DFT results

DFT (r2SCAN) run on barium disilicide (BaSi2) (I4_1/amd) finished: formation energy = -0.39 eV/atom; vs measured: BaSi2 (Pnma): formation enthalpy = -140 kJ/mol (powder, Knudsen effusion vapour pressures)
DFT (r2SCAN) run on MgMn2Pt9 (P4/mmm) finished: formation energy = -0.55 eV/atom
DFT (r2SCAN) run on Sn5RhSr (P4/mmm) finished: formation energy = -0.35 eV/atom
r2SCAN+rVV10 run on Ba3La3YTe8 (R-3m) finished: formation energy = -1.90 eV/atom
DFT-LDA run on ZnHgCd2S4 (Cm) (remark: doubtful: it includes the strain energy of another functional's geometry) finished: formation energy = -0.64 eV/atom
DFT (r2SCAN) run on Hg2CuCaF8 (P-1) finished: formation energy = -2.30 eV/atom
r2SCAN+U run on strontium manganite (SrMnO3) (Pm-3m) finished: formation energy = -2.51 eV/atom
DFT (r2SCAN) run on Pb2Pd (I4/mcm) finished: formation energy = -0.22 eV/atom